Calculated properties

We ran PBEsol, quasi-harmonic to first order, at constant pressure on KGaTeO5 in P-1 and found that its isobaric heat capacity Cp at room temperature (PBEsol) is 155.2 J/(mol K).
We ran DFT-PBEsol on Cu2ZnGeTe4 in I-42m and found that its minimum optical phonon frequency ω_min at the Γ point (imaginary modes negative) is 50.85 cm^-1, its mean linear thermal expansivity at room temperature is 8.167 ppm/K, its overall Grueneisen parameter (T = 300 K) is 0.932, its heat capacity at constant pressure (300 K) is 193.20 J/(mol K) and its entropy S at T = 298.15 K is 325.20 J/(mol K).
When RbLaS2 in R-3m is calculated with PET-OMAD-S (machine-learned potential), the minimum optical phonon frequency ω_min at the Γ point (imaginary modes negative) is 68.91 cm^-1, the mean linear thermal expansivity at room temperature is 20.84 ppm/K, the linear thermal expansion coefficient perpendicular to the c axis at room temperature is 15.98 ppm/K, the c-axis coefficient of thermal expansion (CTE) at room temperature is 30.54 ppm/K, the overall Grueneisen parameter (T = 300 K) is 1.496 and the heat capacity at constant pressure (300 K) is 99.04 J/(mol K).
We ran PET-OMat, anharmonic (SCPH), at 300 K (on a structure that the potential relaxed and DFT didn't) on elpasolite cesium sodium lanthanum chloride (Cs2NaLaCl6) in Fm-3m (temperature: 300) and found that its SCPH atomic volume at room temperature using a machine learning interatomic potential is 36.00 Å³ per atom and its vibrational entropy at room temperature from SCPH with a machine-learning potential is 489 J/(mol K).
We ran DFT-PBEsol on NiAl in R-3m and found that its minimum optical phonon frequency ω_min at the Γ point (imaginary modes negative) is 101.3 cm^-1, its mean linear thermal expansivity at room temperature is 14.96 ppm/K, its overall Grueneisen parameter (T = 300 K) is 2.035, its heat capacity at constant pressure (300 K) is 46.96 J/(mol K) and its entropy S at T = 298.15 K is 54.44 J/(mol K). In experiments on NiAl (B2 (CsCl type), Pm-3m), the linear thermal expansion coefficient is 15.1 10⁻⁶/K. In experiments on NiAl (CsCl type, Pm-3m), the standard entropy is 12.93 cal/(mol K) (298 K). In experiments on NiAl (Pm-3m), the heat capacity is 45.9 J/(mol K) (300 K).
When half-Heusler ScNiSb is calculated with DFT-PBEsol, the minimum optical phonon frequency ω_min at the Γ point (imaginary modes negative) is 204.6 cm^-1, the mean linear thermal expansivity at room temperature is 9.726 ppm/K, the overall Grueneisen parameter (T = 300 K) is 1.596, the heat capacity at constant pressure (300 K) is 70.65 J/(mol K) and the entropy S at T = 298.15 K is 89.82 J/(mol K).
We ran PET-MAD, by thermodynamic integration on Sc3GaC in Pm-3m and found that its melting point predicted by a universal machine-learning interatomic potential is 2476 K, its latent heat of fusion (universal MLIP) is 213.0 kJ/mol and its solid-to-liquid volume change predicted by a foundation-model potential is 7.2 %.
We ran r2SCAN, quasi-harmonic to first order, at constant pressure on Be2SiS4 in I-42m and found that its heat capacity at constant pressure at room temperature (r2SCAN) is 135.8 J/(mol K).
We ran PET-OMAD, quasi-harmonic to first order, at constant pressure (on a structure that the potential relaxed and DFT didn't) on Y3TaC2H4 in P-3m1 and found that its MLIP-predicted specific heat at constant pressure at room temperature is 144 J/(mol K).
When SrPdH3 in Pm-3m (at: R) is calculated with r2SCAN, harmonic, at constant volume, the harmonic heat capacity CV at 298 K (r2SCAN) is 72.0 J/(mol K).
When CaAl2O4 in P21/c is calculated with a learned potential, harmonic, at constant volume, on a structure that the potential relaxed and DFT didn't, the lattice specific heat Cv at 298 K (harmonic phonons, ML potential) is 119.0 J/(mol K). Experiment gives it a heat capacity of 118 J/(mol K) (powder, 298 K, adiabatic calorimetry).
We ran PET-OMAD, anharmonic (SCPH), at 300 K (on a structure that the potential relaxed and DFT didn't) on TlAgF4 in R-3m (temperature: 300) and found that its SCPH atomic volume at room temperature using a machine learning interatomic potential is 14.64 Å³ per atom and its vibrational entropy at room temperature from SCPH with a machine-learning potential is 199.8 J/(mol K).
When NaLiZrF6 in P-31m (element: Li) is calculated with a learned potential, harmonic, on a structure that the potential relaxed and DFT didn't, the ω_upper/ω_lower of the lowest phonon gap (MLIP, 1 if none) is 1.02, the vibrational zero-point energy calculated with a machine learning force field is 51.8 meV atom⁻¹, the vibrational entropy at 298 K from a machine-learning potential is 213.3 J/(mol K), the lithium phonon band centre from a machine-learned interatomic potential is 308 cm^-1 and the one-dimensional root-mean-square displacement of lithium at 298 K (MLIP) is 0.135 Å.
When wurtzite aluminium nitride (AlN) in P63mc is calculated with PET-OMAD-S (machine-learned potential), the minimum optical phonon frequency ω_min at the Γ point (imaginary modes negative) is 224.5 cm^-1, the mean linear thermal expansivity at room temperature is 3.367 ppm/K, the linear thermal expansion coefficient perpendicular to the c axis at room temperature is 4.190 ppm/K, the c-axis coefficient of thermal expansion (CTE) at room temperature is 1.720 ppm/K, the overall Grueneisen parameter (T = 300 K) is 0.799 and the heat capacity at constant pressure (300 K) is 30.84 J/(mol K). In experiments on AlN (P63mc), the linear thermal expansion coefficient is 5.7 10⁻⁶/K (hexagonal), the linear thermal expansion coefficient is 5.3 10⁻⁶/K (hexagonal, in the basal plane), the linear thermal expansion coefficient is 4.2 10⁻⁶/K (along c, 293 to 1073 K) and the heat capacity is 30.1 J/(mol K) (wurtzite, 298 K).
When SrCaPb in Pnma (element: Sr) is calculated with a learned potential, harmonic, on a structure that the potential relaxed and DFT didn't, the ω_upper/ω_lower of the lowest phonon gap (MLIP, 1 if none) is 1.26, the vibrational zero-point energy calculated with a machine learning force field is 19.4 meV atom⁻¹, the vibrational entropy at 298 K from a machine-learning potential is 135.9 J/(mol K), the strontium phonon band centre from a machine-learned interatomic potential is 89 cm^-1 and the one-dimensional root-mean-square displacement of strontium at 298 K (MLIP) is 0.120 Å.
When Rb2NiF6 in Fm-3m is calculated with PBEsol, harmonic, the upper bound over lower bound of the lowest phononic bandgap from DFT-PBEsol (taken as 1 without a gap) is 1.85, the zero-point vibrational energy calculated with PBEsol is 48.2 meV atom⁻¹, the vibrational entropy at 298 K (PBEsol) is 272.7 J/(mol K), the harmonic lattice specific heat at 298 K computed with the PBEsol functional is 189.0 J/(mol K) and the octahedral tilt mode frequency (PBEsol, negative if imaginary) is 81 cm^-1.
When Zr3ScRu4 in Im-3m is calculated with PET-OMAD-S (machine-learned potential), the mean linear thermal expansivity at room temperature is 7.533 ppm/K, the overall Grueneisen parameter (T = 300 K) is 1.681, the heat capacity at constant pressure (300 K) is 188.88 J/(mol K) and the entropy S at T = 298.15 K is 243.60 J/(mol K).
When K2BrCl in P4/mmm is calculated with PET-OMAD-S (machine-learned potential), the mean linear thermal expansivity at room temperature is 42.16 ppm/K, the overall Grueneisen parameter (T = 300 K) is 1.660, the heat capacity at constant pressure (300 K) is 103.96 J/(mol K) and the entropy S at T = 298.15 K is 183.72 J/(mol K).
When BeSiO3 in Aem2 is calculated with r2SCAN, quasi-harmonic to first order, at constant pressure, the heat capacity at constant pressure at room temperature (r2SCAN) is 71.0 J/(mol K).
When NbMo in Pm-3m is calculated with PET-OMAD-S (machine-learned potential), the mean linear thermal expansivity at room temperature is 6.503 ppm/K, the overall Grueneisen parameter (T = 300 K) is 1.647, the heat capacity at constant pressure (300 K) is 47.22 J/(mol K) and the entropy S at T = 298.15 K is 61.10 J/(mol K).
We ran PBEsol, quasi-harmonic to first order, at constant pressure, with the electrons' part, if any on Zn2Hf5O11F2 in P1 and found that its isobaric heat capacity Cp at room temperature (PBEsol) is 400 J/(mol K).
When SrGaGeH in P3m1 is calculated with PET-OMAD-S (machine-learned potential), the minimum optical phonon frequency ω_min at the Γ point (imaginary modes negative) is 112.5 cm^-1, the mean linear thermal expansivity at room temperature is 20.95 ppm/K, the linear thermal expansion coefficient perpendicular to the c axis at room temperature is 6.038 ppm/K, the c-axis coefficient of thermal expansion (CTE) at room temperature is 50.78 ppm/K, the overall Grueneisen parameter (T = 300 K) is 1.646 and the heat capacity at constant pressure (300 K) is 80.24 J/(mol K).
When GdMgIr2H4 in Amm2 (element: H) is calculated with a learned potential, harmonic, on a structure that the potential relaxed and DFT didn't, the ω_upper/ω_lower of the lowest phonon gap (MLIP, 1 if none) is 1.76, the vibrational zero-point energy calculated with a machine learning force field is 118.2 meV atom⁻¹, the vibrational entropy at 298 K from a machine-learning potential is 173.6 J/(mol K), the hydrogen phonon band centre from a machine-learned interatomic potential is 1143 cm^-1 and the one-dimensional root-mean-square displacement of hydrogen at 298 K (MLIP) is 0.168 Å.
We ran PET-OMAD-S (machine-learned potential) on AgAl3 in P-6m2 and found that its minimum optical phonon frequency ω_min at the Γ point (imaginary modes negative) is 75.07 cm^-1, its mean linear thermal expansivity at room temperature is 16.73 ppm/K, its overall Grueneisen parameter (T = 300 K) is 1.949, its heat capacity at constant pressure (300 K) is 95.72 J/(mol K) and its entropy S at T = 298.15 K is 127.80 J/(mol K).
We ran PET-OMAD-S (machine-learned potential) on IrRh3 in Pm-3m and found that its mean linear thermal expansivity at room temperature is 7.228 ppm/K, its overall Grueneisen parameter (T = 300 K) is 2.249, its heat capacity at constant pressure (300 K) is 95.44 J/(mol K) and its entropy S at T = 298.15 K is 123.92 J/(mol K).
We ran r2SCAN+D4, harmonic on AsTeCl in P63mc and found that its r2SCAN first phonon gap ω_top/ω_bottom (no gap = 1) is 1, its ZPVE (r²SCAN) is 22.8 meV atom⁻¹, its r2SCAN vibrational entropy at 298 K is 123.6 J/(mol K) and its harmonic heat capacity CV at 298 K (r2SCAN) is 72.3 J/(mol K).
We ran r2SCAN, quasi-harmonic to first order, at constant pressure, with the electrons' part, if any on TmIr3B2 in P6/mmm and found that its heat capacity at constant pressure at room temperature (r2SCAN) is 133.8 J/(mol K).
When GaBSb2 in P-4m2 is calculated with PET-OMAD-S (machine-learned potential), the minimum optical phonon frequency ω_min at the Γ point (imaginary modes negative) is 80.32 cm^-1, the mean linear thermal expansivity at room temperature is 5.365 ppm/K, the linear thermal expansion coefficient perpendicular to the c axis at room temperature is 5.351 ppm/K, the c-axis coefficient of thermal expansion (CTE) at room temperature is 5.394 ppm/K, the overall Grueneisen parameter (T = 300 K) is 0.703 and the heat capacity at constant pressure (300 K) is 87.92 J/(mol K).
We ran DFT-PBEsol on antiperovskite CdCNi3 and found that its minimum optical phonon frequency ω_min at the Γ point (imaginary modes negative) is 126.8 cm^-1, its mean linear thermal expansivity at room temperature is 9.398 ppm/K, its overall Grueneisen parameter (T = 300 K) is 1.807, its heat capacity at constant pressure (300 K) is 111.20 J/(mol K) and its entropy S at T = 298.15 K is 144.20 J/(mol K).
When Na2AgI4 in Cm is calculated with PET-MAD, harmonic, at constant volume, on a structure that the potential relaxed and DFT didn't, the lattice specific heat Cv at 298 K (harmonic phonons, ML potential) is 171.5 J/(mol K).
When D022 TaNi3 in I4/mmm is calculated with PET-OMAD-S (machine-learned potential), the minimum optical phonon frequency ω_min at the Γ point (imaginary modes negative) is 165.7 cm^-1, the mean linear thermal expansivity at room temperature is 9.867 ppm/K, the linear thermal expansion coefficient perpendicular to the c axis at room temperature is 6.465 ppm/K, the c-axis coefficient of thermal expansion (CTE) at room temperature is 16.67 ppm/K, the overall Grueneisen parameter (T = 300 K) is 2.048 and the heat capacity at constant pressure (300 K) is 94.64 J/(mol K).
When MgPd in P4/mmm is calculated with r2SCAN, harmonic, the r2SCAN first phonon gap ω_top/ω_bottom (no gap = 1) is 1.5, the ZPVE (r²SCAN) is 34.1 meV atom⁻¹ and the r2SCAN vibrational entropy at 298 K is 64.2 J/(mol K).